formula & symmetry & method & emission energy E_em of Mn²⁺ [eV] \\
\hline
Mg₂CdS₃ & Cmc2₁, orthorhombic & a hybrid's calculation of manganese's light (HSE06 ΔSCF on r²SCAN+U's structure, scaled to measurement) & 2.199 \\